Computed values

ordered ScSe0.75S0.25 (Pm-3m, cubic); optB88-vdW; computed energy band gap 0.00 eV
TaRhRu2 (P4/mmm); PET-OMat-S (machine-learned potential); lowest optical phonon frequency at Γ (imaginary shown as negative) 118.0 cm-1
InS (R3m), sheet, 2 layers; DFT-LDA; cleavage energy E_cl 0.26 J/m²
KLa2GeCl2 (P-3m1, trigonal); r²SCAN+rVV10; maximum plasma frequency over all directions 3.35 eV; plasma frequency anisotropy ω_p,mid/ω_p,min 5.6
ordered Mg0.5Hg0.5Se0.5Te0.5 (R3m, rhombohedral); r²SCAN (remark: doubtful: it includes the strain energy of another functional's geometry); formation energy per atom -0.74 eV/atom
hexagonal close-packed Zn; GGA-PBEsol; lowest optical phonon frequency at Γ (imaginary shown as negative) 73.13 cm-1
hexagonal WSi2 (P6422); GGA-PBEsol; average volume per atom 13.3 Å^3/atom; vs experimental value: WSi2 (I4/mmm): volume = 13.48 Å³/atom (diffraction)
hexagonal Pd2Ge (P-62m); r²SCAN; integrated solar absorptance A_sol of an optically flat surface 43 %; −ε′/ε″ (633 nm) 0.00; reflectance at 633 nm 54 %; visible light transmittance of a film 10 nm thick 18 %; absolute reflectance anisotropy between polarizations at 633 nm 1 points
As2O3 (Pnn2); r²SCAN+D4; average volume per atom 13.7 Å^3/atom; vs experimental value: As2O3 (P21/c): volume = 16.25 Å³/atom (100 K, diffraction)
RbCuCrF6 (Pnma, orthorhombic); r²SCAN+rVV10 (remark: the magnetic order is undecided); max. atomic moment 2.36 μB; μ_0M_s 0.00 T; energetic preference for ferromagnetism over the lowest-lying alternative ordering -18 meV per magnetic atom
ordered BaSe0.25S0.75 (Pm-3m, cubic); PBE+D3(BJ); electron effective mass 0.39 m₀
ordered Mg0.5Cd0.5S (P-4m2, tetragonal), +3% biaxial strain parallel to (001); PBEsol+D3; average volume per atom 23.1 Å^3/atom
MgV2O5 (Cmcm, orthorhombic); r²SCAN+U; max. atomic moment 0.70 μB; μ_0M_s 0.00 T; energetic preference for ferromagnetism over the lowest-lying alternative ordering -3 meV per magnetic atom
Mg2STe (P-4m2); GGA-PBEsol; lowest optical phonon frequency at Γ (imaginary shown as negative) 84.10 cm-1; mean phonon thermal conductivity κ_ph at a temperature of 300 K 9.699 W/(m·K); in-plane (⊥ c) lattice thermal conductivity at 300 K 11.00 W/(m·K); c-axis lattice thermal conductivity at 300 K 7.092 W/(m·K); average lattice thermal conductivity of the isotopically pure crystal at 300 K 10.18 W/(m·K)
AlBN2 (P-4m2, tetragonal); r²SCAN; electron effective mass 0.42 m₀
ordered K0.75Na0.25MgSb (I4mm, tetragonal); GGA-PBEsol (remark: doubtful); ⟨ε_∞⟩ 8.193; mean long-wavelength refractive index 2.862
ZrOTe (P4/nmm, tetragonal); r²SCAN with independent particles and r²SCAN's gap; ε_∞ (IPA) 10.60; spread of the absorption onset energy E_onset between polarisations 0.44 eV
rhombohedral graphite (C) (R-3m, rhombohedral), substitutional Si atom, substitution level 1/32; r²SCAN; computed E_LUMO − E_HOMO 0.191 eV
Gd4BiAuO4 (Cmmm, orthorhombic); r²SCAN; max. atomic moment 6.85 μB; μ_0M_s 0.00 T; energetic preference for ferromagnetism over the lowest-lying alternative ordering -6.3 meV per magnetic atom
RhPtAl2 (P4/mmm, tetragonal); GGA-PBEsol; formation energy per atom -1.01 eV/atom
Li7Ti2Ag6 (I4/mmm, tetragonal); GGA-PBEsol; D_calc 5.50 g/cm3; density of states at the Fermi level 0.45 per eV per atom
zinc-blende BAs, -0.75% uniaxial deformation along [110]; PET-MAD-S 1.6 (machine-learned potential); strain energy 0.712 meV atom⁻¹; tension-positive uniaxial stress -2.214 GPa
Pb3ScF9 (R-3, rhombohedral); r²SCAN+rVV10 (remark: without LO-TO splitting); highest phonon wavenumber at q = 0 (without LO–TO splitting) 516 cm-1
AlH3 (R-3c, rhombohedral), +0.75% biaxial strain parallel to (0001); GGA-PBEsol; stiffness matrix element C33 118.9 GPa; stiffness matrix element C44 55.87 GPa; strain energy 0.195 meV atom⁻¹; ⟨σ_∥⟩ (tension positive) 0.509 GPa; isotropic Poisson ratio (VRH) 0.042; v_L (polycrystal) 7.911 km s⁻¹